Simulation summary

[vdW-DF3-opt2] gallium aluminum nitride (Ga2AlN3) (P-4m2, no. 115): calculated largest spacing between adjacent energy levels near the Fermi level = 2.341 eV, calculated energy gap between occupied and unoccupied states = 2.341 eV; vs experiment: Ga2AlN3 (alloy, P63mc): band gap 4.09 eV (film, photoluminescence peak)
[HSE06] GaAl3P2Sb2 (Cm, no. 8), tellurium substituting for antimony (site 2 of 2), 1 in 12: calculated largest spacing between adjacent energy levels near the Fermi level = 1.167 eV, calculated energy gap between occupied and unoccupied states = 0.000 eV
[PBEsol] AgNCO (P21/m), Pd substituting for Ag, 1 in 8: calculated largest spacing between adjacent energy levels near the Fermi level = 2.260 eV, calculated energy gap between occupied and unoccupied states = 0.325 eV
[LDA] indium aluminum arsenide (InAl3As4) (P3m1, no. 156), neutral aluminum antisite on the indium site, 32-atom cell: calculated largest spacing between adjacent energy levels near the Fermi level = 1.005 eV, calculated energy gap between occupied and unoccupied states = 1.005 eV
[BEEF-vdW] barium hafnium zirconium oxide (Ba3Hf2ZrO9) (P-3m1, no. 164), tantalum substituting for hafnium, 1 in 6 (remark: doubtful: the moment doesn't fit the electron count, so bands are partly filled on this k-mesh): calculated largest spacing between adjacent energy levels near the Fermi level = 3.392 eV, calculated energy gap between occupied and unoccupied states = 0.000 eV
[evGW0@r²SCAN] barium gallium oxide (BaGa4O7) (Pmn21, no. 31), lead substituting for gallium (site 2 of 2), 1 in 16 (remark: doubtful): calculated largest spacing between adjacent energy levels near the Fermi level = 2.456 eV
[HSE06] CuAu-type copper indium sulfide, bismuth substituting for sulfur, 1 in 16: calculated largest spacing between adjacent energy levels near the Fermi level = 0.694 eV, calculated energy gap between occupied and unoccupied states = 0.694 eV, total magnetic moment per cell = 1 μ_B, largest on-site spin moment = 0.234 μ_B; vs experiment: undoped CuInS2 (tetragonal, I-42d): band gap 1.5 eV (direct)
[HSE06] lanthanum copper sulfide (LaCuS2) (P21/c, no. 14): calculated largest spacing between adjacent energy levels near the Fermi level = 2.193 eV, calculated energy gap between occupied and unoccupied states = 2.193 eV
[HSE06] chalcopyrite CuAlS2 (I-42d), Te substituting for S, 1 in 16: calculated largest spacing between adjacent energy levels near the Fermi level = 2.747 eV, calculated energy gap between occupied and unoccupied states = 2.747 eV; vs experiment: undoped CuAlS2 (chalcopyrite, I-42d): band gap 3.49 eV (direct)
[PBEsol] silver gallium aluminum selenide (Ag2GaAlSe4) (I-4, no. 82), neutral aluminum vacancy, 32-atom cell: calculated largest spacing between adjacent energy levels near the Fermi level = 0.752 eV, calculated energy gap between occupied and unoccupied states = 0.000 eV
[HSE06] 1T-hafnium disulfide (P-3m1, no. 164), platinum substituting for hafnium, 1 in 9: calculated largest spacing between adjacent energy levels near the Fermi level = 1.958 eV, calculated energy gap between occupied and unoccupied states = 1.958 eV; vs experiment: undoped HfS2 (1T layered, P-3m1): band gap 2.0 eV
[r²SCAN] silver cadmium gallium telluride (AgCd2GaTe4) (I-42m, no. 121), indium substituting for gallium, 1 in 4: calculated largest spacing between adjacent energy levels near the Fermi level = 0.900 eV, calculated energy gap between occupied and unoccupied states = 0.900 eV
[HSE06] chalcopyrite zinc silicon arsenide, manganese substituting for zinc, 1 in 10: calculated largest spacing between adjacent energy levels near the Fermi level = 1.671 eV, calculated energy gap between occupied and unoccupied states = 1.671 eV, total magnetic moment per cell = 5 μ_B, largest on-site spin moment = 4.451 μ_B; vs experiment: undoped ZnSiAs2 (I-42d): band gap 1.74 eV
[HSE06] chalcopyrite cadmium tin phosphide, titanium substituting for tin, 1 in 8: calculated largest spacing between adjacent energy levels near the Fermi level = 1.575 eV, calculated energy gap between occupied and unoccupied states = 1.575 eV; vs experiment: undoped CdSnP2 (I-42d): band gap 1.23 eV (77 K, direct, A transition, photoluminescence)
[HSE06] cadmium tin selenide (CdSn4Se5) (I4, no. 79), neutral selenium vacancy (next to 1 Cd and 5 Sn), 30-atom cell: calculated largest spacing between adjacent energy levels near the Fermi level = 0.396 eV, calculated energy gap between occupied and unoccupied states = 0.396 eV
[HSE06] Rb2ZrClBr5 (I4mm, no. 107), selenium substituting for chlorine, 1 in 4 (remark: doubtful: the cell's symmetry or starting geometry may have kept it from a lower structure): calculated largest spacing between adjacent energy levels near the Fermi level = 2.499 eV, calculated energy gap between occupied and unoccupied states = 0.000 eV
[HISS] chromium titanium oxide (Cr2TiO4) (C2/c, no. 15), neutral oxygen vacancy, 28-atom cell: calculated largest spacing between adjacent energy levels near the Fermi level = 2.931 eV, calculated energy gap between occupied and unoccupied states = 2.931 eV, total magnetic moment per cell = 0.000 μ_B, largest on-site spin moment = 3.275 μ_B
[r²SCAN-L] Rb2Ag2ZrS2Se2 (C2, no. 5), tantalum substituting for zirconium, 1 in 4: calculated largest spacing between adjacent energy levels near the Fermi level = 1.973 eV, calculated energy gap between occupied and unoccupied states = 0.000 eV
[MS1] magnesium cadmium zinc oxide (MgCd3Zn2O6) (R3, no. 146): calculated largest spacing between adjacent energy levels near the Fermi level = 0.622 eV, calculated energy gap between occupied and unoccupied states = 0.622 eV
[HSE06] 3C-aluminum nitride, cobalt substituting for aluminum, 12.5% Co (remark: doubtful: the run may have ended in a false, metastable or unconverged electronic or spin state): calculated largest spacing between adjacent energy levels near the Fermi level = 1.730 eV, calculated energy gap between occupied and unoccupied states = 0.600 eV; vs experiment: undoped AlN (zincblende, F-43m): band gap 5.34 eV
[r²SCAN] barium niobium oxide (BaNbO3) (P63/mmc, no. 194): calculated largest spacing between adjacent energy levels near the Fermi level = 1.461 eV, calculated energy gap between occupied and unoccupied states = 0.100 eV
[HSE06] orthorhombic beryllium silicon nitride, bismuth substituting for silicon, 1 in 16: calculated largest spacing between adjacent energy levels near the Fermi level = 2.622 eV, calculated energy gap between occupied and unoccupied states = 1.394 eV, total magnetic moment per cell = 1 μ_B, largest on-site spin moment = 0.196 μ_B
[optB88-vdW] SnGe5Si8 (Cm, no. 8): calculated largest spacing between adjacent energy levels near the Fermi level = 0.287 eV, calculated energy gap between occupied and unoccupied states = 0.287 eV
[HSE06] Cu2ZnSiSe2Te2 (C2, no. 5): calculated largest spacing between adjacent energy levels near the Fermi level = 1.360 eV, calculated energy gap between occupied and unoccupied states = 1.360 eV